YScZnAl [F4̄3m] / r²SCAN / small-sphere absorption in water over the 400–700 nm range 14 μm²/μm³ / small-sphere absorption in water over the 700–1350 nm range 3.2 μm²/μm³
ordered Ga₀.₃₇₅Al₀.₆₂₅As [Cm], neutral antisite As on the Ga sublattice (AsGa) (site 2 of 2), 64-atom simulation cell / HSE06 (remark: doubtful) / theoretical widest gap in the density of states around EF 0.847 eV
TlLaGeSe₄ [Pbca], Zr dopant on a La site (ZrLa) / r²SCAN+rVV10 with HSE06 band edges / ZPL position for hole capture by a center of charge 0 1.44 eV / Franck-Condon shift dFC for capture of a hole by a center of charge 0 0.20 eV / mean phonon energy ħω for hole capture at q = 0 19 meV / lower bound on the Huang–Rhys factor S for hole capture in charge state 0 10.9 / classical hole capture barrier (q = 0) 1.90 eV / luminescence peak if a centre of charge 0 captures a hole radiatively 1.24 eV
CaBe₂N₂ [I4/mcm] / HSE06 / theoretical direct gap Eg^dir 3.79 eV
Nb₄B₂PtSe [P6̄m2] / LAK / DOS near EF (about ±0.2 eV) 0.442 states/eV per atom
Sr₄Nb₂O₉ (0001) [P6₃/m], outermost layer half a layer of Sr, subsurface 3 O, from the bulk band edges / r²SCAN / surface electron affinity -0.45 eV
HfSe₄Br₂Cl₄ [P1̄] / r²SCAN+rVV10 / formation energy per atom -1.01 eV atom⁻¹
SiO₂ (100) [I4̄2d]/tetragonal InGaP₂ (100) [zincblende (110)] / r²SCAN+rVV10 / shortest distance across the interface 1.83 Å
BaCr₂PaO₈ [P1̄] / r²SCAN+U / average volume of barium atoms by Bader partitioning 25.4 Å³ / average volume of chromium atoms by Bader partitioning 8.3 Å³ / average volume of protactinium atoms by Bader partitioning 16.4 Å³ / average volume of oxygen atoms by Bader partitioning 18.1 Å³
Ca5(AsO4)3F [P63/m] / r²SCAN / DOS effective mass of electrons mde 0.50 m_0 / hole density-of-states effective mass 17.63 m_0 / smallest vertical gap to the next band up among states near the conduction band edge 1.43 eV / effective electron mass mn* in the direction of lowest mass 0.48 m_0 / electron effective mass in the heaviest direction 0.56 m_0 / splitting between the spin-up and spin-down conduction band minima 0.00 eV
Y2Pd9Ag [P4/mmm] / r²SCAN / bare conduction-electron plasma energy Ep 3.72 eV / smallest eigenvalue of the unscreened plasma frequency tensor 3.14 eV / lowest plasmon energy 8.33 eV / fraction of incident sunlight absorbed by an opaque specimen 45 % / daylight transmittance of a 10 nm film 24 % / spectral extent of optical hyperbolicity 0.00 eV
BaThF6 [Fm-3m] / PBEsol / minimum optical phonon frequency ω_min at the Γ point (imaginary modes negative) 30.94 cm⁻¹ / average electronic part of the relative permittivity 1.873 / long-wavelength refractive index n∞ averaged over polarisation directions 1.369 / birefringence (ne − no) 0.000
InTe [R3̄m], freestanding sheet, 3-layer slab / r²SCAN+D4+SOC / cleavage energy Ecl 0.20 J/m²
HfCu₃ [Pmmn] / r²SCAN / G-modulus 44.6 GPa / E 122 GPa / ν 0.37 / density 11 g/cm³ / K 155 GPa / universal anisotropy index (5G_V/GR + KV/KR − 6) 0.57
La2Te [I4/mmm], wavelength: 633, thickness: 10 / PBEsol / CIELAB a* − b* -25.1
Ce₂AgAuSi₂ [P3m1], [11̄00] axis strained uniaxially by -1.5% / mBEEF / theoretical band gap 0.00 eV
Li₂CoGeO₄ [Pc] / r²SCAN+U shifted to the HSE06 gap / refractive index approximately perpendicular to (001) at a wavelength of 589 nm 1.77 / index of refraction at 589 nm along a principal axis tilted 6° from a 1.79 / RI at 589 nm (along b) 1.79
Cu₂ZnSiS₂Se₂ [Fmm2], external pressure of 4 GPa / PBEsol / minimum optical phonon frequency ω_min at the Γ point (imaginary modes negative) 62.50 cm⁻¹
LiCuGa₂Se₄ [I4̄], [110] axis strained uniaxially by +1.5% / HSE06 / theoretical direct band gap 2.077 eV
FeNi6Cu [P-6m2] / r²SCAN + SOC / μ₀M_spin 0.96 T
InAl₂P₃ [Cc] / r²SCAN / K0 83 GPa
farringtonite Mg3(PO4)2 [P21/c] / r²SCAN / G-modulus 45.7 GPa / E 116 GPa / ν 0.26 / density 2.76 g/cm³ / K 76.9 GPa / universal anisotropy index (5G_V/GR + KV/KR − 6) 0.47 [experiment: density 2.74 g/cm³ (monoclinic), bulk modulus 81.6 GPa (chopinite (Mg-sarcopside), Mg3(PO4)2-II, powder, 300 K, synchrotron energy-dispersive XRD)]
DyNiB₄ [I4/mmm] / r²SCAN / rms displacement of Dy along c at 298 K 0.061 Å / root-mean-square displacement of dysprosium perpendicular to the c axis at 298 K 0.061 Å / rms displacement of Ni along c at 298 K 0.065 Å / root-mean-square displacement of nickel perpendicular to the c axis at 298 K 0.053 Å / rms displacement of B along c at 298 K 0.060 Å / root-mean-square displacement of boron perpendicular to the c axis at 298 K 0.065 Å
BaIrNiAs₂ [I4̄m2] / OFR2 / DOS near EF (about ±0.4 eV) 0.836 states/eV per atom